Computed values

compound	space group	system	theory	remark	result	experiment
Ta₂Cr₄Zn₃N₃	No. 15	-	r²SCAN	-	product of resistivity and electron mean free path along the least favourable axis 102 ×10⁻¹⁶ Ω m²	-
Ti₂TaNi₂Al₅	No. 127	-	r²SCAN	-	wavelength of the reflectance dip 420 nm; R_min at the reflectivity dip 41 %	-
Sc5Pd6Cu	Immm	-	r²SCAN	-	EFG Vzz (Cu) 1.11 ×10²¹ V/m²; copper electric field gradient (EFG) asymmetry parameter 0.84; magnitude of the Cu quadrupole coupling constant 5.88 MHz; maximum copper nuclear quadrupole resonance (NQR) frequency 3.27 MHz	-
BaSr3La2O6	C2	-	SevenNet-l3i5 (machine-learned potential)	-	heat of formation -2.65 eV atom⁻¹	-
RaSrSeTe	No. 160	-	SCAN	-	heat of formation -2.07 eV atom⁻¹	-
Cd₄SSe₂Te	No. 115	uniaxially strained by -0.5% along [001]	HSE	-	calculated lowest direct band-gap energy E_dir 1.368 eV; strain energy 0.578 meV/atom; uniaxial stress (+ tensile, − compressive) -0.139 GPa	-
FeO	No. 119	-	r2SCAN+U	-	ρ 4.98 g/cm^3; E_compound − E_competing phases 69 meV/atom	FeO (wüstite, NaCl type, Fm-3m): density 5.7 g/cm³ (iron-deficient Fe1-xO)
CaAl2As2	R-3m	-	GGA-PBEsol	without LO-TO splitting	ω_max(Γ) 419 cm^-1	-
LaFeGe3	I4mm	(101) surface, ending in half a plane of La over Ge	r²SCAN	-	E_vac − EF 2.89 eV	-
In₈Ga₃Bi₂	No. 12	-	r²SCAN	-	Fermi-level density of states 0.42 per eV per atom	-
AgPuCl₄	No. 12	-	r2SCAN+rVV10	-	volume 26.9 Å3/atom	-
UO₂(SeO₃)	No. 11	-	r2SCAN+rVV10	-	volume 14.8 Å3/atom	volume 15.22 Å³/atom (diffraction)
Na₃As(0001) [P6₃/mmc] covered by ZnO(112̄0) [P6₃mc]	-	-	r2SCAN+rVV10	-	work of separation W_sep 1.04 J m⁻²; minimum interfacial distance 2.16 Å; interface dipole 1.93 eV	-
PbMgS₂	No. 59	cell parameters taken from BaMgS₂	LDA	-	calculated lowest direct band-gap energy E_dir 1.767 eV	-
K2ZnSn2Se6	P4/ncc	-	vdW-DF-cx	-	volume 29.4 Å3/atom	volume 29.55 Å³/atom (293 K, diffraction)
MnFe₄Al₃	No. 123	-	r²SCAN	-	volume 12.8 Å3/atom	-